Calculated properties

[DFT (PBEsol)] boron thiophosphate (I4̄, no. 82): lowest zone-center optical phonon frequency (negative if imaginary) = 132.6 cm-1, average high-frequency dielectric constant = 6.615, static refractive index n(0) averaged over directions = 2.572, birefringence (ne − no) = -0.018
[rev-vdW-DF2] orthorhombic germanium selenide, two-dimensional (2D) nanosheet, 2 ML (remark: doubtful): cleaving energy = 0.47 J m⁻²
[optB86b-vdW] CsTaTe3 (P63/mmc): ΔEf = -0.62 eV atom⁻¹
[PBE0] rubidium aluminum tungstate (P3̄m1, no. 164): net magnetic moment μ = 0.00 μB per atom
[PET-OMat-S (machine-learned potential)] frankdicksonite (barium fluoride): volume per atom = 20.7 Å³ per atom; vs measured: volume = 19.86 Å³/atom (diffraction)
[DFT (PBE)] rhenium dioxide (Fm3̄m, no. 225): largest atomic magnetic moment = 0.56 μB, saturation magnetization = 0.40 T, unsigned degree of spin polarisation at EF = 100 %, energy of the lowest non-ferromagnetic order relative to the ferromagnetic state = 18 meV per magnetic atom
[DFT (r2SCAN)] ZrCuGe (Pnma, no. 62), (101) facet: γ_surf = 1.79 J m⁻²
[DFT (PBEsol)] VTaC₂ (P6̄m2, no. 187): unit cell dimension a = 3.579 Å, cell parameter along the c axis = 4.231 Å, ρ = 9.055 g/cm³, mean NN distance = 2.066 Å